| formula | space group | system | theory | remark | result | experiment |
|---|---|---|---|---|---|---|
| Ce1 Se6 Tl3 U2 | C2/m, No. 12 | - | r2SCAN+rVV10 | - | calculated band gap Eg 0.62 eV | - |
| Al1 Fe3 Ga1 | R-3m, No. 166 | - | r²SCAN | - | E_f -0.07 eV atom⁻¹ | - |
| Au1 H1 O2 | P-1, No. 2 | - | HSE | - | calculated band gap Eg 2.36 eV | - |
| K1 Rb1 Sb2 Sn2 | P3m1, No. 156 | - | r2SCAN+rVV10 | - | distance between the nearest tin and antimony atoms 2.91 angstrom; distance between the nearest potassium and antimony atoms 3.53 angstrom; distance between the nearest rubidium and antimony atoms 3.64 angstrom | - |
| O6 Sr1 W2 | C2/m, No. 12 | temp. 300 K | r2SCAN+U | - | percentage ratio of third-order to harmonic forces under classical thermal sampling 15; % of heat-carrying phonon scattering from 4ph processes 6; tunnelling contribution as a percentage of thermal conductivity 5 | - |
| Pd(111) on PbF2(111) (fluorite structure) | - | - | r2SCAN+rVV10 | this method failed a lab check: a work of adhesion's change between two substrates | work of separation 0.84 J/m^2; metal–substrate work of adhesion Wa (not exceeding 2σ_metal) 0.84 J/m^2; wetting angle 124 deg | - |
| marcasite-type OsP2 | Pnnm | - | GGA-PBE | - | atomic volume 14.9 A^3/atom | volume = 14.64 Å³/atom (diffraction) |
| Hf6SnSb2 | P-62m | - | r²SCAN | - | average interband ε₂ between 800 and 2500 nm 35 | - |
| SrB2S4 | I4/m | - | r2SCAN shifted to the HSE06 gap | - | ordinary refractive index at 589 nm 2.22; refractive index n in the crystallographic c direction at λ = 589 nm 2.39 | - |
| Ba2 O1 Te1 | P4/nmm, No. 129 | electrons | HSE06+SOC | - | Seebeck coefficient at 300 K and a carrier concentration of 1e+18 cm⁻³ -385 μV K⁻¹; Seebeck coefficient at 300 K and a carrier concentration of 1e+19 cm⁻³ -196 μV K⁻¹; Seebeck coefficient at 300 K and a carrier concentration of 1e+20 cm⁻³ -60 μV K⁻¹ | - |
| Te2 Ti1 | Fd-3m, No. 227 | - | mBEEF | - | density of states within about 0.4 eV of the Fermi energy 0.430 states/eV per atom | - |
| ordered Sn0.875Ge0.125O2 | Immm, No. 71 | Ge and Sn on each other's sites, charge: 0 | r²SCAN | - | E_f (close antisite pair) -0.14 eV | - |